Simulation summary

HSE06 run on a-TaO (atomic ratio Ta:O = 28.6:71.4), Zn_i, average over sites (remark: this method missed its lab check; a learned potential made the glass) finished: vertical charge transition level above the VBM, charge 0 to +1 = 2.03 eV, vertical charge transition level below the CBM, charge 0 to +1 = 2.85 eV
r2SCAN+D3(BJ) run on Sn4SeS3Te4 (#8) finished: near-Fermi-level density of states (DOS, window half-width ≈ 0.4 eV) = 0.174 states/eV per atom
r2SCAN+U run on Ba2NiUO6 (Fm-3m) finished: energy above hull (E_hull) = 0.0 meV/atom, mass density = 7.61 g cm⁻³
r2SCAN+rVV10 run on K3Pu3VS8 (#166) finished: magnetic moment = 1.07 μ_B/atom
mBEEF run on CoCu4In (#216), (001) biaxial strain, ε_∥ = +1.6%, ε_⊥ = 0 (remark: doubtful: the cells may be in different spin or electronic states, so their differences needn't come from the stated change) finished: magnetic moment = 0.36 μ_B/atom
r2SCAN+U run on CaCu3V4O12 (#148) finished: mass density = 5.37 g cm⁻³, energy relative to the most stable decomposition products = 17 meV/atom, DOS(E_F) = 0.06 per eV per atom
r²SCAN run on Heusler Co2MnSi (Fm-3m) (remark: without LO-TO splitting) finished: maximum zone-center phonon frequency (no LO-TO splitting) = 327 cm^-1
r²SCAN run on Ni4PtAl5 (#123) finished: N(E_F) including spin-orbit coupling = 0.40 per eV per atom, cohesive energy with SOC = 4.86 eV/atom
r2SCAN+rVV10 shifted to the HSE06 gap run on K2LiLuAs2 (Ibam) finished: static refractive index n(0) = 2.42, electronic dielectric constant = 5.88, n(589 nm) = 2.73, birefringence in the long-wavelength limit = 0.177, birefringence (λ = 589 nm) = 0.283, lowest photon energy with direct absorption coefficient α_dir ≥ 1 μm⁻¹ = 2.66 eV
r2SCAN+U+rVV10 shifted to the HSE06 gap run on KCoIrCl6 (#5) finished: static refractive index n(0) = 1.84, electronic dielectric constant = 3.39, n(589 nm) = 1.88, birefringence in the long-wavelength limit = 0.054, birefringence (λ = 589 nm) = 0.067, Abbe number V_d = 27
r²SCAN run on Pd2PtAl (I4/mcm) finished: intensity reflection coefficient at 450 nm = 58 %, intensity reflection coefficient at 550 nm = 63 %, intensity reflection coefficient at 633 nm = 61 %, intensity reflection coefficient at 650 nm = 62 %
r²SCAN run on BaCaPdAu (#160) finished: width of the photon-energy range with hyperbolic dispersion = 0.00 eV, average interband ε₂ between 800 and 2500 nm = 20
r²SCAN run on Ca3As2P (#189), +1.5% [0001] uniaxial strain, lateral dimensions fixed finished: mean distance to the closest neighbouring atom = 2.713 angstrom, d_min(As–first shell) = 2.549 angstrom, maximum first-shell As–neighbour separation r_max = 2.549 angstrom
r2SCAN+SOC run on Hf2FePdCu2Al2 (#115) finished: magnetocrystalline anisotropy energy per unit volume = -0.095 MJ/m³, magnetocrystalline anisotropy energy = -0.071 meV per magnetic atom
G0W0+BSE run on beta-acetonitrile (C2H3N), under 3 GPa pressure finished: lowest direct exciton binding energy = 2.939 eV, E_opt (first bright exciton) = 7.016 eV, BSE refractive index at 589 nm = 1.643
LDA run on Rh2Cd3 (#164) finished: near-Fermi-level density of states (DOS, window half-width ≈ 0.2 eV) = 0.407 states/eV per atom
PBEsol+SOC run on Ba4RhAuZn2 (P-6m2) finished: energy below which phonons contribute half of the electrical resistivity at 77 K = 7.5 meV
r²SCAN run on amorphous In2O3, Ta on In's site, mean over sites, Fermi level at the valence band's top, against bcc Ta and tetragonal In (remark: the same calculation in HSE06 failed its lab check; a learned potential made the glass) finished: defect formation energy E_f in the +2 charge state = -7.65 eV
r²SCAN run on Sr2Cu3O5 (#65) finished: average linear coefficient of thermal expansion (CTE) at 100 K = 5.6 ppm/K, average linear coefficient of thermal expansion (CTE) at 200 K = 9.9 ppm/K, average linear coefficient of thermal expansion (CTE) at 300 K = 11.6 ppm/K, average linear coefficient of thermal expansion (CTE) at 400 K = 12.4 ppm/K, average linear coefficient of thermal expansion (CTE) at 500 K = 12.8 ppm/K, average linear coefficient of thermal expansion (CTE) at 700 K = 13.2 ppm/K
r2SCAN with HSE06 band edges run on Ca3Ge2P4 (#14), S_P, crystallographic site 4e at (0.0, 0.56, 0.75), synthesis conditions most favoring the defect (remark: further charges may be stable) finished: E_form at the VBM (q = +1) = 0.19 eV, E_form at the VBM (q = -1) = 2.69 eV
r²SCAN run on Rb2MgPd2O6 (#12) finished: V_zz(Rb) = -12.7 ×10²¹ V/m², EFG asymmetry (Rb) = 0.02, magnitude of the Rb quadrupole coupling constant = 41.1 MHz, highest ν_NQR(Rb) = 20.5 MHz, V_zz(Mg) = 1.40 ×10²¹ V/m², EFG asymmetry (Mg) = 0.10
r²SCAN run on MnHf2N4 (P63/mmc) finished: shear modulus G = 66 GPa, Young's modulus E = 181 GPa
HISS run on WMoSe4 (#8), under 4 GPa pressure finished: calculated bandgap = 1.25 eV; vs experiment: Mo0.5W0.5Se2 (monolayer, P63/mmc): optical gap 1.63 eV (monolayer, 12 K, photoluminescence)
r2SCAN+rVV10 with HSE06 band edges run on I41/a BaMoO4(112) on R-3m TlBiS2(0001) finished: valence-band offset (film minus the substrate) = -3.86 eV